Calculated properties

According to PBEsol with the coupling to phonons, rock-salt scandium monocarbide (space group Fm3̄m) has a linear specific heat coefficient of 5.12 mJ/(mol K²). When it is measured, the Sommerfeld coefficient is 6 mJ/(mol K²) (low-temperature specific heat). According to PBEsol with the coupling to phonons, rock-salt ScS (space group Fm-3m) has a linear specific heat coefficient of 4.10 mJ/(mol K²). Measurements on it find a Sommerfeld coefficient of 5.16 mJ/(mol K²) (below 9 K, from the specific heat, on a polycrystal). At the PBEsol with the coupling to phonons level, PdBi2 (space group I4/mmm) shows a linear specific heat coefficient of 5.56 mJ/(mol K²). Measurements on it find a Sommerfeld coefficient of 7.38 mJ/(mol K²) (at a low temperature, by relaxation calorimetry, on a single crystal).